Calculated properties

Experimentally, MoMnO4 (C2/m) has a volume of 14.23 Å³/atom (diffraction). We ran RPBE on α-MoMnO4 and found that its average volume per atom is 15 Å³ per atom.
We ran r2SCAN on trigonal TaSnInS6 in No. 149 and found that its average volume per atom is 24 Å³ per atom.
We ran r2SCAN on orthorhombic NiPTe in No. 31 and found that its average volume per atom is 18 Å³ per atom.
We ran r2SCAN on CaSnCd2O4 in Pmm2 and found that its average volume per atom is 18 Å³ per atom.
When monoclinic SnBiSr2O6 in No. 14 is calculated with r2SCAN, the average volume per atom is 14 Å³ per atom.
We ran r2SCAN on monoclinic AlPd2Ca8 in No. 12 and found that its average volume per atom is 31 Å³ per atom.
When orthorhombic Co6Ge5Al in No. 65 is calculated with PBEsol, the average volume per atom is 12 Å³ per atom.
When MnInF3 in Pm-3m is calculated with r²SCAN+U, the average volume per atom is 15 Å³ per atom.
We ran r2SCAN on tetragonal ordered AuMg0.5Zn0.5 in No. 123 and found that its average volume per atom is 16 Å³ per atom.
We ran HSE06 on cubic Mo3V in No. 225 (at 5 GPa) and found that its average volume per atom is 14 Å³ per atom.
When C18H24N2O4Pd in P-1 is calculated with r²SCAN+rVV10, the average volume per atom is 9 Å³ per atom.
When Ni2PtSi2 in P4/mbm is calculated with r2SCAN, the average volume per atom is 12 Å³ per atom.
When Cu2Mo2Te5 in R-3 is calculated with r²SCAN+rVV10, the average volume per atom is 27 Å³ per atom.
We ran EAM (force field) on rhombohedral Au2W3Ta3 in No. 155 (1 + 1 superlattice) and found that its average volume per atom is 18 Å³ per atom.
We ran MACE-MPA-0 (machine-learned potential) on tetragonal Ge2SiC in No. 115 (at 3 GPa) (remark: doubtful: it relaxed to a cell whose proportions differ from the given one's by over 8%) and found that its average volume per atom is 16 Å³ per atom.
We ran r²SCAN+rVV10 on monoclinic In2Cs8O7 in No. 14 and found that its average volume per atom is 26 Å³ per atom.
We ran r2SCAN on cubic ordered Ba0.5Sr0.5Pb3 in No. 225 and found that its average volume per atom is 32 Å³ per atom.
When monoclinic InKCs2I4 in No. 10 is calculated with r²SCAN+rVV10, the average volume per atom is 49 Å³ per atom.
We ran r2SCAN on orthorhombic LuGd2SbO7 in No. 74 and found that its average volume per atom is 13 Å³ per atom.
We ran PET-MAD-S 1.6 (machine-learned potential) on orthorhombic Zn2BeS3 in No. 44 and found that its average volume per atom is 18 Å³ per atom.
When monoclinic BiAuKRb in No. 11 is calculated with rev-vdW-DF2, the average volume per atom is 37 Å³ per atom.
As measured, AlMnGe (P4/nmm) has a volume of 15.15 Å³/atom (diffraction). When C38-type AlMnGe is calculated with PBEsol, the average volume per atom is 14 Å³ per atom.
When SrCa3S4 in P4/mmm is calculated with r2SCAN, the average volume per atom is 24 Å³ per atom.
We ran r²SCAN+D3(BJ) on tetragonal RuWVTa in No. 99 (-1.5% uniaxial strain along [110]) and found that its average volume per atom is 15 Å³ per atom.